First-principles data

formula  space group  case  method  remark  result  observed
MnRh  Pm-3m  (110) surface, 8.4 Å film  DFT-LDA  -  N(E) within ~0.2 eV of E$_F$ 1.153 states/eV per atom; spin polarization near the Fermi level 27.33 %; maximum spin magnetic moment on a single atom 3.460 μB  -
ScNiAs  F-43m  -  DFT (PBE)  -  D$_{calc}$ 5.97 g cm⁻³; crystal binding energy relative to isolated atoms 4.93 eV per atom  -
hcp Zn  -  -  PBEsol+D3(BJ)  doubtful: the average over energy may be far from the value at the Fermi level itself, and can even change the other way  N(E) within ~0.2 eV of E$_F$ 0.185 states/eV per atom  -
tetragonal Ta$_3$NiSe  P4/nmm, tetragonal  -  r2SCAN+rVV10  -  D$_{calc}$ 13.25 g cm⁻³; crystal binding energy relative to isolated atoms 6.90 eV per atom; Fermi-level density of states 0.474 per eV per atom  -
monoclinic TiRh$_6$Ir$_3$  C2/m, monoclinic  -  PBEsol, Reuss's bound at 300 K  -  bulk modulus in the Reuss approximation at 300 K calculated with the PBEsol functional 294.4 GPa  -
monoclinic NaTiTaS$_4$  P2/m, monoclinic  -  DFT (PBEsol)  -  total magnetic moment per atom 0.00 μB per atom  -
rhombohedral BiCrO$_3$  R3c, rhombohedral  -  r2SCAN, at 0 K, by one route  -  P$_s$ 78.2 μC/cm²  -
rhombohedral ordered In$_{0.5}$Al$_{0.5}$P  R$\bar{3}$m, rhombohedral  -  MACE-MPA-0 (machine-learned potential)  -  ΔH$_f$ -0.17 eV per atom  -
trigonal Co$_7$Mo$_9$N$_{16}$  P$\bar{3}$m1, trigonal  -  a learned potential, harmonic, on a structure that the potential relaxed and DFT didn't  -  lowest Γ-point optical phonon frequency from a machine-learned potential (negative if imaginary) 88 cm^-1; highest Γ-point phonon frequency without LO-TO splitting (machine-learning potential) 709 cm^-1; lowest cell-doubling zone-boundary phonon frequency (MLIP, imaginary modes shown as negative) 50 cm^-1; MLIP minimum phonon frequency ω$_{min}$ (negative if imaginary, otherwise 0) 0 cm^-1; highest phonon frequency from a machine-learned interatomic potential 709 cm^-1; ⟨ω$_{ph}$⟩ (ML potential) 393 cm^-1  -
monoclinic K$_3$CoMnS$_3$  Pm, monoclinic  -  r2SCAN meta-GGA  -  D$_{calc}$ 2.64 g cm⁻³; energy above the convex hull of competing phases 214 meV atom⁻¹; crystal binding energy relative to isolated atoms 3.38 eV per atom; Fermi-level density of states 0.22 per eV per atom  -
tetragonal BiScV$_2$O$_8$  I$\bar{4}$m2, tetragonal  -  r2SCAN+rVV10  -  total magnetic moment per atom 0.00 μB per atom  -
ReO2  I4/m  -  r2SCAN meta-GGA  -  shear modulus 85 GPa; modulus of elasticity in tension 225 GPa  -
orthorhombic Bi$_2$WO$_6$  Aea2, orthorhombic  -  r2SCAN+D4  -  D$_{calc}$ 9.37 g cm⁻³; energy above the convex hull of competing phases -47 meV atom⁻¹  Bi2WO6 (Pca21): density 9.5 g/cm³
monoclinic Sr$_2$MgPoO$_6$  P2$_1$/c, monoclinic  -  r2SCAN meta-GGA  -  ε$_∞$ (r2SCAN) 4.02  -
rock-salt CaS  -  -  PBE+D3(BJ)  -  ΔH$_f$ -2.36 eV per atom  formation enthalpy -480 kJ/mol (298 K)
zinc-doped GaP with a dopant concentration of 10^17.05 cm⁻³, grown at 800 °C and anion share 0.7  -  -  VASP (PBEsol with hybrid band edges)  -  log10 of the p-type carrier density in 1/cm³ 17.02; log10 concentration at the solubility limit (at./cm³) 18.99; supersaturation Δμ -0.802 eV  -